[r2SCAN+U, with HSE06's ε∞] TiCuLi2O4 (C2/m, monoclinic): ε(0) = 38.0
[DFT-PBEsol] Ca2V2O7 (C2/m): ε(0) = 9.5
[r2SCAN and r2SCAN+rVV10] KCu2TaSe4 (Ama2): ε(0) = 10.0
[r2SCAN and HSE06] AgP2O6 (Cmcm, orthorhombic): ε(0) = 8.0
[r2SCAN+D3(BJ)] AgAlO2 (P63/mmc), -1.5% biaxial strain in the (11-20) plane: ε(0) = 10.1
[hybrid DFT (HSE06)] SnO5S (Pnma, orthorhombic): ε(0) = 7.7
[HSEsol] ZnCdP4 (C2, monoclinic): ε(0) = 9.5
[r2SCAN+U and HSE06] CaMnO3 (Pnma): ε(0) = 36.1 [observed: static permittivity 40 (polycrystal, ac impedance)]
[DFT (r2SCAN)] SrBa3Sb2O9 (P-1, triclinic): ε(0) = 20.5
[DFT (r2SCAN)] orthorhombic LaGaO3 (Pnma): ε(0) = 27.1 [observed: static permittivity 27 (by microwave measurement, on a polycrystal)]
[DFT (r2SCAN)] SnLiCsF6 (P312, trigonal): ε(0) = 5.2
[r2SCAN and r2SCAN+rVV10] Hf2Se3S3 (Pm, monoclinic): ε(0) = 10.7
[HSEsol] SnCdNa2S4 (I-4, tetragonal): ε(0) = 7.0
[r2SCAN and r2SCAN+rVV10] ZnHgTe2 (Pmn21, orthorhombic): ε(0) = 15.5
[DFT (r2SCAN)] Ca5SrO6 (C2/m, monoclinic), -1% equibiaxial strain in (001): ε(0) = 14.8
[DFT (r2SCAN)] PtZn2O4 (Cmmm, orthorhombic): ε(0) = 14.0
[r2SCAN and r2SCAN+rVV10] Ba5TeS4 (C2/m, monoclinic): ε(0) = 13.1
[DFT (r2SCAN)] Bi4Ni4Zr2Hf (I-42m, tetragonal): ε(0) = 24.5
[r2SCAN and r2SCAN+rVV10] TaRb3S4 (Pnma, orthorhombic): ε(0) = 7.1
[DFT (r2SCAN)] potassium sulfite (K2SO3) (P-3m1, trigonal): ε(0) = 6.8
[r2SCAN+U and PBEsol+U] ZnNiSnO4 (Imma): ε(0) = 10.1
[DFT (r2SCAN)] lanthanum phosphate (LaPO4) (P21/c, monoclinic): ε(0) = 12.0 [observed: static permittivity 11.1 (ceramic, at microwave frequency)]
[DFT (r2SCAN)] BiSbIn2O6 (R3, rhombohedral): ε(0) = 13.3
[r2SCAN+U and HSE06] VTaO4 (Cmmm, orthorhombic): ε(0) = 61.5